DFT results

L10 FePt / revTPSS / net spin moment 1.65 Bohr magnetons per atom; vs experimental value: net moment = 1.7 μB/atom
Ba2 Co4 Nd2 O11 (P2/m) / r2SCAN+U / Co–O nearest-neighbor distance 1.81 angstrom / Nd–O nearest-neighbor distance 2.53 angstrom / Ba–O nearest-neighbor distance 2.78 angstrom
Hf1 Ir1 Mn1 Sn1 (F$\bar{4}$3m) / DFT (r2SCAN) / bulk modulus 210 GPa
Cu1 Pd4 Ti1 (C2/m) / DFT (r2SCAN) / partial DOS of Ti 3d states at E$_F$ per eV and Ti atom 0.80 / partial DOS of Pd 4d states at E$_F$ per eV and Pd atom 0.21 / partial DOS of Cu 3d states at E$_F$ per eV and Cu atom 0.11
MgCd3S4 (P-43m), S on Cd's site, in the growth that favours it most / r2SCAN+rVV10 with HSE06 band edges / formation energy (charge +3, Fermi level at VBM) 1.38 eV / formation energy (charge +2, Fermi level at VBM) 1.06 eV / formation energy (charge +1, Fermi level at VBM) 1.30 eV / formation energy (charge 0, Fermi level at VBM) 2.23 eV / formation energy (charge -1, Fermi level at VBM) 4.04 eV / formation energy (charge -2, Fermi level at VBM) 6.27 eV
Ag1 P1 Se1 (Pnma), (010) facet, terminated by half a plane of Ag1 P1 Se1 over Ag1 P1 Se1 / DFT (r2SCAN) / E$_{surf}$ 0.34 J/m2
Ba3 Lu4 O9 (R3), F$_{\mathrm{O}}$, 9b position, fractional coordinates 0.0, 0.54, 0.58 / r2SCAN with HSE06 band edges (remark: further charges may be stable) / number of unpaired electrons (q = +1) 0.00 / number of unpaired electrons (q = 0) 1
Ga2 S1 Se1 (P6$_3$mc) / HSE06+D3 / average volume per atom 22.3 Å^3/atom